By experiment, one obtains for LiYSi (P-62m, 9 atoms per cell, X-ray diffraction) a cell volume V of 179.9 Å³.

By experiment, one obtains for SnSe2 (P-3m1, 3 atoms per cell, powder X-ray diffraction) a cell volume V of 76.97 Å³.